{"formula": "Pb0.756Sn0.244Se", "sg": "Fm-3m", "case": "random alloy", "xc": "r2SCAN+rVV10", "V/N [Å^3/atom]": 28.5}
{"formula": "gamma-indium monoselenide", "case": "applied [1-100]–[11-20] shear of +3.38%", "measured": "unstrained InSe (gamma (layered), R3m): highest zone-centre phonon 227 cm⁻¹ (Raman)", "xc": "r2SCAN+D3(BJ)", "remark": "without LO-TO splitting", "top zone-centre optical mode [cm^-1]": 228}
{"formula": "C17H16BrNO3S", "sg": "P-1", "xc": "r2SCAN+rVV10 shifted to the HSE06 gap", "real part of the refractive index at 589 nm with the electric field 26° off the a axis": 1.73, "589 nm refractive index for polarization 38° off the c-axis": 1.84, "RI at 589 nm (vibration direction 43° from b)": 1.89}
{"formula": "MnTaSe4", "sg": "P2/m", "xc": "r2SCAN+rVV10", "net magnetic moment μ [Bohr magnetons per atom]": 0.65}
{"formula": "Zr11Hg5N7", "sg": "R3m", "xc": "r2SCAN", "net magnetic moment μ [Bohr magnetons per atom]": 0.00}
{"formula": "AlCuCs2Cl6", "sg": "C2/c", "xc": "HSE06", "net magnetic moment μ [Bohr magnetons per atom]": 0.00}
{"formula": "Co2K6O7", "sg": "P21/c", "case": "(001) facet, O-terminated, with K and CoO beneath", "xc": "r2SCAN+U", "filled surface-state level above E_v [eV]": 0.41, "direction-averaged surface stress (tensile positive) [N/m]": 0.4}
{"formula": "Pd5RhTi2", "sg": "Pbam", "xc": "r2SCAN", "N_3d(E_F) of Ti in states/(eV·Ti atom)": 0.27, "N_4d(E_F) of Rh in states/(eV·Rh atom)": 0.83, "N_4d(E_F) of Pd in states/(eV·Pd atom)": 0.36}
{"formula": "W2Pr2O9", "sg": "P21/c", "xc": "r2SCAN shifted to the HSE06 gap", "long-wavelength index of refraction": 2.15, "ε_∞": 4.64, "RI at 589 nm": 2.21, "Δn(λ → ∞)": 0.108, "birefringence at a wavelength of 589 nm": 0.125, "Abbe number": 29}
{"formula": "AlFeSc4", "sg": "C2/c", "xc": "r2SCAN", "main component V_zz of the EFG tensor at Fe [×10²¹ V/m²]": -4.02, "asymmetry parameter of the electric field gradient at Fe": 0.30, "main component V_zz of the EFG tensor at Al [×10²¹ V/m²]": 1.53, "asymmetry parameter of the electric field gradient at Al": 0.85, "modulus of the aluminum nuclear quadrupole coupling e²Qq/h [MHz]": 5.42, "highest nuclear quadrupole resonance frequency of aluminum [MHz]": 1.47}
{"formula": "HfBa2OS3", "sg": "Immm", "case": "biaxially strained by -0.5% in the (001) plane", "xc": "PBEsol", "E(ε) − E(0) [meV/atom]": 0.834, "average in-plane normal stress (+ tensile, − compressive) [GPa]": -1.055}
{"formula": "Ba2UPuS6", "sg": "P21/c", "xc": "r2SCAN+rVV10", "electron effective mass in a direction tilted 19 degrees from the perpendicular to the ab plane [m₀]": 1.6, "m_e* along b [m₀]": 3.2, "electron mass 19° off the a-axis [m₀]": 4.3}
{"formula": "Ca4Pd3Ag", "sg": "Pmm2", "xc": "r2SCAN", "electronic DOS at the Fermi energy [per eV per atom]": 0.34}
{"formula": "PtFeHf2Sb2", "sg": "I-42d", "case": "(110) facet, film thickness 10.9 Å", "xc": "PET-OMat-S (machine-learned potential)", "specific surface energy [J/m²]": 1.42}
{"formula": "SnCo3Sc2", "sg": "P63/mmc", "xc": "r2SCAN", "ε′(633 nm)": -2.8, "imaginary permittivity ε″ at 633 nm": 23}
{"formula": "Na2CsAs", "sg": "R-3m", "xc": "HSE06", "ΔH_f [eV/atom]": -0.41}
{"formula": "Pd2CaSi2", "sg": "I4/mmm", "case": "(103) facet, Pd-terminated, with Si beneath", "xc": "r2SCAN", "specific surface energy [J/m²]": 1.09}
{"formula": "YbRbO2", "sg": "R-3m", "xc": "r2SCAN", "rms atomic displacement of rubidium per Cartesian direction at 0 K [Å]": 0.046, "rms atomic displacement of ytterbium per Cartesian direction at 0 K [Å]": 0.030, "rms atomic displacement of oxygen per Cartesian direction at 0 K [Å]": 0.057}
{"formula": "Ti6C5S", "sg": "C2/m", "case": "at p = 3 GPa", "xc": "r2SCAN", "DOS near E_F (about ±0.4 eV) [states/eV per atom]": 0.283}
{"formula": "VPt6Au", "sg": "P4/mmm", "xc": "r2SCAN", "average partial charge on vanadium by Bader partitioning [e]": 1.47, "average partial charge on platinum by Bader partitioning [e]": -0.24, "average partial charge on gold by Bader partitioning [e]": 0.00}
{"formula": "Co2AuZn3", "sg": "Cmmm", "xc": "r2SCAN", "cobalt 3d occupation number per atom": 7.9, "occupied Co 3d band center relative to the Fermi level [eV]": -2.26, "gold 5d occupation number per atom": 9.7, "occupied Au 5d band center relative to the Fermi level [eV]": -5.49, "zinc 3d occupation number per atom": 10, "occupied Zn 3d band center relative to the Fermi level [eV]": -7.67}
{"formula": "TeAsF", "sg": "P3m1", "xc": "LDA", "V/N [Å^3/atom]": 19.7}
{"formula": "pyrochlore dysprosium titanate", "xc": "r2SCAN0", "ΔH_f [eV/atom]": -3.74}
{"formula": "Fr2LiGdAt6", "sg": "Fm-3m", "case": "155Gd Mössbauer spectrum", "xc": "r2SCAN+rVV10", "δ(Gd) relative to the SmPd3 source [mm/s]": 0.54, "e²qQ for Gd [mm/s]": 0.00}
{"formula": "Y4Sb2AsS", "sg": "P2/m", "xc": "r2SCAN+rVV10", "interband contribution to ε_2 at 3 eV": 10, "interband contribution to ε_2 at 5 eV": 8.6}
{"formula": "Ge–As–Se glass (14 at.% Ge, 8 at.% As and 78 at.% Se)", "xc": "r2SCAN", "remark": "a learned potential made the glass", "ε_s": 8.383}
{"formula": "MoIn2Ba3O9", "sg": "P-3m1", "xc": "r2SCAN", "barium 5p occupation number per atom": 5.9, "occupied Ba 5p band center relative to the valence band maximum [eV]": -10.93, "indium 5s occupation number per atom": 0.5, "occupied In 5s band center relative to the valence band maximum [eV]": -5.47, "indium 5p occupation number per atom": 0.7, "occupied In 5p band center relative to the valence band maximum [eV]": -3.52}
{"formula": "Pd8PbCa7Te8O48", "sg": "P-3", "xc": "r2SCANh", "calculated bandgap [eV]": 2.47}
{"formula": "PbTlSbBr6", "sg": "P-31c", "xc": "r2SCAN+rVV10", "modulus of the antimony nuclear quadrupole coupling e²Qq/h [MHz]": 2.85, "highest nuclear quadrupole resonance frequency of antimony [MHz]": 0.855, "main component V_zz of the EFG tensor at Br [×10²¹ V/m²]": 19.8, "asymmetry parameter of the electric field gradient at Br": 0.97, "modulus of the bromine nuclear quadrupole coupling e²Qq/h [MHz]": 148, "highest nuclear quadrupole resonance frequency of bromine [MHz]": 84.9}
{"formula": "MnLaBa2Se5", "sg": "Cmc21", "xc": "r2SCAN+rVV10", "E_hull [meV/atom]": 76, "cohesive energy of the solid [eV/atom]": 4.75, "volumetric mass density [g/cm^3]": 5.29}
{"formula": "ZrO2", "sg": "P42/nmc", "case": "Pt substituting for Zr, 1 in 16", "xc": "MACE-MPA-0 (machine-learned potential)", "remark": "doubtful: it relaxed to a cell whose proportions differ from the given one's by over 8%", "energy of substitution [eV]": 8.58}
{"formula": "Zn2Ni9W", "sg": "P4/mmm", "xc": "r2SCAN", "⟨V_Bader⟩(W) [Å^3]": 13.1, "⟨V_Bader⟩(Ni) [Å^3]": 11.1, "⟨V_Bader⟩(Zn) [Å^3]": 10.6}